Simulation summary

| Compound | Space group | Case | experimental value | Method | Remark | Theoretical VBM–CBM gap [eV] |
|---|---|---|---|---|---|---|
| C1 Cl1 F3 | #36 | at 6 GPa | - | LDA | - | 6.53 |
| Be1 Cd4 Mg1 Se2 Te4 | #5 | uniaxial strain ε = -1% along [010] | - | PBE0 | - | 2.41 |
| Ba2 Cd1 S3 | #62 | - | - | r2SCAN | - | 2.64 |
| Ne | Im-3m | at 1.5 GPa | Ne (solid) at ambient pressure: band gap 21.69 eV (ionization to conduction band bottom) | HSE06+D3 | - | 15.02 |
| Mg1 Te2 Zn1 | #115 | +1% (100) biaxial strain | - | GLLB-SC | - | 2.50 |
| NiPd2Zn | Fm-3m | - | - | mBEEF | - | 0.00 |
| C7H6N6O6 | #2 | - | - | r2SCAN+rVV10 | - | 1.90 |
| MgPt2 | Fd-3m | - | - | WC | - | 0.00 |
| RhTi4S8 | C2/m | - | - | HSE06 | - | 0.00 |
| LuVO3 perovskite | - | - | - | HSE06 | - | 2.44 |
| Ag3 As1 O4 | #218 | at 8 GPa | Ag3 As1 O4 (P-43n) at ambient pressure: band gap 1.6 eV (powder) | HSE06 | doubtful | 1.11 |
| Mg5 O6 Zn1 | #123 | at 1.5 GPa | - | r2SCAN0 | - | 5.99 |
| Al3 In1 S4 Se2 | #8 | - | - | r2SCAN | - | 2.68 |
| Al3 Cu2 La1 | #191 | - | - | r2SCAN | - | 0.00 |
| C4H10N4S2 | #14 | - | - | HSE06 | - | 5.71 |
| O6 Pb3 Pu1 | #148 | - | - | r2SCAN+U | - | 1.31 |
| Ga1 Mg3 Zn8 | #160 | - | - | r2SCAN | - | 0.00 |
| MgB2Se3S | Cm | - | - | B3LYP+SOC | - | 2.78 |
| Gd1 Mg2 Pt9 | #166 | - | - | HSE06 | - | 0.00 |
| MnAl | P4/mmm | spins 120° spiral | - | HSE06 | - | 0.00 |
| InCrO3 | R3c | - | - | r2SCAN+rVV10 | - | 1.81 |
| Ta2 Te6 V1 | #12 | - | - | HSE06 | - | 0.00 |
| O8 Se3 Te1 | #40 | uniaxial strain ε = -1% along [010] | - | HSE06+D3(BJ) | - | 4.65 |
| As4 Hg1 In4 Se1 | #160 | - | - | HSE06+D3 | - | 0.44 |
| As1 Mn1 Te1 | #14 | - | - | HSE06 | - | 0.00 |
| Cs6 Pd23 Rh1 Te12 | #71 | - | - | r2SCAN | - | 0.00 |
| Ac1 B2 K3 O6 | #164 | - | - | HSE06 | - | 4.38 |
| vacancy-ordered double perovskite Cs2TeCl6 | - | (111) surface plane, slab thickness = 6.0 Å | bulk Cs2TeCl6 (Fm-3m): optical gap 3.15 eV (powder, 300 K, UV-vis absorption) | PBE0@PBE | - | 4.31 |
| Co2 Ga1 Ni1 | #123 | - | - | PBEsol+SOC | - | 0.00 |
| Ni1 Te4 V2 | #12 | - | - | HSE06 | - | 0.00 |
| Al1 Au1 Te2 | #33 | - | - | HSE06 | - | 1.32 |
| C1 N1 Na1 O1 | #160 | - | - | HSE06 | - | 5.96 |